Experiment gives Cu2CdSnTe4 (stannite, I-42m, 16 atoms per cell, 300 K) a volume of the conventional unit cell of 471 Å³.

Experiment gives Si2H6O (P212121, 36 atoms per cell, diffraction) a volume of the conventional unit cell of 471 Å³.

Experiments find that TaCrP (Pnma, 12 atoms per cell, powder X-ray diffraction) has a volume of the conventional unit cell of 161 Å³.

Experiment gives NpBi (NaCl type, Fm-3m, 8 atoms per cell) a volume of the conventional unit cell of 258 Å³.

Experiments find that GeBi6Te10 (trigonal, R-3m, hexagonal axes, Z = 3) has a volume of the conventional unit cell of 1680 Å³.

Experiments find that Pd3In7 (Im-3m, Z = 4, single crystal, single-crystal X-ray diffraction) has a volume of the conventional unit cell of 839 Å³.

Experiment gives UO2 (Fm-3m, 12 atoms per cell) a volume of the conventional unit cell of 163 Å³.

Experiments find that Sn4Pt (Ccce, Z = 4, diffraction) has a volume of the conventional unit cell of 468 Å³.

Experiments find that Ti2Co (Fd-3m, Z = 32, 295 K, powder XRD) has a volume of the conventional unit cell of 1440 Å³.

Experiments find that Ce3TiSb5 (P63/mcm, 18 atoms per cell, 295 K, diffraction) has a volume of the conventional unit cell of 480 Å³.

Experiment gives ZnTe (zinc blende, F-43m, 8 atoms per cell) a volume of the conventional unit cell of 226 Å³.

Experiment gives Co2B (C16 (CuAl2 type), I4/mcm, Z = 4) a volume of the conventional unit cell of 106 Å³.